{"formula": "Lu₂Ni₃B₆", "sg": "Cmmm, no. 65", "xc": "r2SCAN", "density [g/cc]": 8.87, "signed distance to the hull of all other phases (positive above) [meV per atom]": -34, "cohesive energy E_c [eV per atom]": 6.06, "N(E_F) [per eV per atom]": 0.34}
{"formula": "Ba₃TaAs₃Te", "sg": "P6₃22, no. 182", "case": "non-spin-polarized", "xc": "r2SCAN", "heat of formation [eV per atom]": -1.27}
{"formula": "PdRhF₆", "sg": "R3̄, no. 148", "xc": "r2SCAN", "shear modulus μ [GPa]": 26, "Young's modulus of elasticity [GPa]": 68}
{"formula": "GeN₂H₂", "sg": "Fdd2, no. 43", "xc": "r2SCAN", "density [g/cc]": 3.38, "signed distance to the hull of all other phases (positive above) [meV per atom]": 4, "cohesive energy E_c [eV per atom]": 3.88}
{"formula": "NiMo", "sg": "Pm3̄m, no. 221", "xc": "r2SCAN", "heat of formation [eV per atom]": 0.35}
{"formula": "FeAsSe", "sg": "Pmn2₁, no. 31", "case": "u: 6.4, double counting: fixed, kelvin: 600", "measured": "FeAsSe (P21/c): band gap 0.6 eV (Arrhenius slope of resistivity)", "xc": "PBEsol+DMFT at 600 K with U = 6.4 eV and a fixed double counting, paramagnetic", "DMFT gap in the paramagnetic phase [eV]": 0.0, "DMFT mass enhancement": 2.2, "DMFT Sommerfeld coefficient per mole of formula units [mJ/(mol K²)]": 19.2, "largest dynamically screened local magnetic moment along a single axis in the paramagnetic phase (DMFT) [μ_B]": 0.7, "largest equal-time local moment ⟨m_z²⟩^(1/2) from dynamical mean-field theory (DMFT) [μ_B]": 1.80}
{"formula": "ordered Sn₀.₆₂₅Si₀.₃₇₅", "sg": "P4̄3m, no. 215", "xc": "PET-OMAD-S (machine-learned potential)", "aggregate compressional wave velocity V_P [km s⁻¹]": 4.124, "transverse acoustic velocity v_T in polycrystalline form [km s⁻¹]": 2.212, "elastic Debye temperature θ_D [K]": 240.1}
{"formula": "HfIr₂B₂C", "sg": "I4/mmm, no. 139", "xc": "LDA", "1/α at 30.4 nm (TDDFT) [nm]": 7.9, "1/α at 58.4 nm (TDDFT) [nm]": 6.1, "reflectivity at 30.4 nm (TDDFT) [%]": 4.42, "reflectivity at 58.4 nm (TDDFT) [%]": 26.9}
{"formula": "graphite (carbon)", "sg": "P6₃/mmc, no. 194", "case": "free-standing 2D crystal, thickness of 2 layers", "xc": "LDA", "cleavage energy E_cl [J m-2]": 0.14}
{"formula": "SrNiGe₃", "sg": "I4mm, no. 107", "xc": "r2SCAN", "ρ(300 K) [μΩ-cm]": 20.1}
{"formula": "CaWO4", "sg": "I41/amd", "measured": "CaWO4 (scheelite, I41/a): highest zone-centre phonon 912 cm⁻¹ (single crystal, Raman, Ag mode)", "xc": "PET-OMAD-S (machine-learned potential)", "remark": "without LO-TO splitting", "highest optical phonon frequency at Γ [cm-1]": 956}
{"formula": "Sr2H3I", "sg": "P-3m1", "xc": "r2SCAN+rVV10", "ε(0)": 10.5}